Calculated properties

[r²SCAN+U] CrF6LiV (No. 102): maximum local moment m_max = 2.49 Bohr magnetons, net magnetization = 0.70 T, lowest energy among non-FM spin configurations, referenced to FM = 1.5 meV per magnetic atom
[DFT (PBE)] Cr2F6KNa (No. 7): maximum local moment m_max = 3.10 Bohr magnetons, net magnetization = 0.65 T, lowest energy among non-FM spin configurations, referenced to FM = 12.5 meV per magnetic atom
[DFT (r2SCAN)] As2CoNi (No. 58): maximum local moment m_max = 0.55 Bohr magnetons, net magnetization = 0.11 T, unsigned degree of spin polarisation at EF = 12 %, lowest energy among non-FM spin configurations, referenced to FM = 11 meV per magnetic atom
[r²SCAN+U] CuNiF4 (Cmmm): maximum local moment m_max = 1.73 Bohr magnetons, net magnetization = 0.00 T, lowest energy among non-FM spin configurations, referenced to FM = -20 meV per magnetic atom
[DFT (r2SCAN)] La2O3Se2Ti2 (No. 139): maximum local moment m_max = 0.85 Bohr magnetons, net magnetization = 0.00 T, unsigned degree of spin polarisation at EF = 0.0 %, lowest energy among non-FM spin configurations, referenced to FM = -100.6 meV per magnetic atom
[DFT (r2SCAN)] AgF6U (No. 84): maximum local moment m_max = 0.88 Bohr magnetons, net magnetization = 0.00 T, lowest energy among non-FM spin configurations, referenced to FM = -3 meV per magnetic atom
[DFT (r2SCAN)] O4RuV (No. 65): maximum local moment m_max = 0.96 Bohr magnetons, net magnetization = 0.17 T, unsigned degree of spin polarisation at EF = 80 %, lowest energy among non-FM spin configurations, referenced to FM = -41 meV per magnetic atom
[DFT (r2SCAN)] RbNbF3 (Pm-3m): maximum local moment m_max = 1.53 Bohr magnetons, net magnetization = 0.00 T, lowest energy among non-FM spin configurations, referenced to FM = -101 meV per magnetic atom
[DFT (r2SCAN)] CrH2ORb (No. 63): maximum local moment m_max = 2.04 Bohr magnetons, net magnetization = 0.00 T, lowest energy among non-FM spin configurations, referenced to FM = -211 meV per magnetic atom
[r²SCAN+rVV10] Cs2LiCrCl6 (Fm-3m): maximum local moment m_max = 2.71 Bohr magnetons, net magnetization = 0.00 T, lowest energy among non-FM spin configurations, referenced to FM = -2 meV per magnetic atom
[DFT (r2SCAN)] FeNaS2 (No. 122): maximum local moment m_max = 3.42 Bohr magnetons, net magnetization = 0.00 T, lowest energy among non-FM spin configurations, referenced to FM = -503.2 meV per magnetic atom
[DFT (PBE)] F13Fe3Sn2 (No. 5): maximum local moment m_max = 3.81 Bohr magnetons, net magnetization = 0.00 T, unsigned degree of spin polarisation at EF = 0.0 %, lowest energy among non-FM spin configurations, referenced to FM = -230 meV per magnetic atom
[DFT (r2SCAN)] CuNpO4 (No. 14): maximum local moment m_max = 0.99 Bohr magnetons, net magnetization = 0.00 T, lowest energy among non-FM spin configurations, referenced to FM = -2 meV per magnetic atom
[r²SCAN+U] Mn2O8Sr3 (No. 44): maximum local moment m_max = 1.73 Bohr magnetons, net magnetization = 0.25 T, lowest energy among non-FM spin configurations, referenced to FM = 1 meV per magnetic atom
[r²SCAN+U] B2HfMnO6 (No. 148): maximum local moment m_max = 4.34 Bohr magnetons, net magnetization = 0.00 T, lowest energy among non-FM spin configurations, referenced to FM = 0.0 meV per magnetic atom
[r²SCAN+U] lanthanum orthoferrite (LaFeO3) (No. 159): maximum local moment m_max = 3.90 Bohr magnetons, net magnetization = 0.00 T, lowest energy among non-FM spin configurations, referenced to FM = -141.1 meV per magnetic atom; vs experiment: LaFeO3 (Pnma): ordered moment = 4.4 μB (for Fe, 110 K, neutron powder diffraction), saturation magnetisation = 0.008294 T (weak ferromagnetism of canted antiferromagnet)